Simulation summary

Formula, Symmetry, Case, Theory, Result, observed
B6CdO12Ra2, "R-3, No. 148", -, HSE, calculated min. direct gap 6.45 eV; calculated band gap including spin-orbit coupling 6.02 eV; calculated E_g^dir (with SOC) 6.39 eV, -
Cu2O2Sr, "I41/amd, No. 141", on the r2SCAN structure, mTASK, calculated min. direct gap 2.36 eV, band gap = 3.2 eV (p-type)
AlO3Sb, "P212121, No. 19", -, HSE, calculated min. direct gap 5.25 eV; calculated band gap including spin-orbit coupling 5.16 eV; calculated E_g^dir (with SOC) 5.24 eV, -
Heusler Fe2SiTi, -, -, HSE, calculated min. direct gap 2.11 eV, "Fe2SiTi (full Heusler L2_1, Fm-3m): band gap = 0.4 eV (film, 300 K, optical absorption)"
Ag2SiTe3, Cc, -, GW (G₀W₀@r2SCAN), calculated min. direct gap 1.16 eV; VBM quasiparticle weight Z 0.74; spectral weight of the quasiparticle peak at the CBM 0.75; calculated band gap including spin-orbit coupling 1.02 eV; calculated E_g^dir (with SOC) 1.02 eV, -
LaNaSTe, "R-3m, No. 166", -, HSE, calculated min. direct gap 3.54 eV; calculated band gap including spin-orbit coupling 2.90 eV; calculated E_g^dir (with SOC) 3.36 eV, -
GaMg2NaTe4, "Pmn21, No. 31", -, HSE, calculated min. direct gap 2.85 eV; calculated band gap including spin-orbit coupling 2.52 eV, -
K3NbTe4, "I-43m, No. 217", -, HSE, calculated min. direct gap 1.58 eV; calculated band gap including spin-orbit coupling 1.40 eV; calculated E_g^dir (with SOC) 1.40 eV, -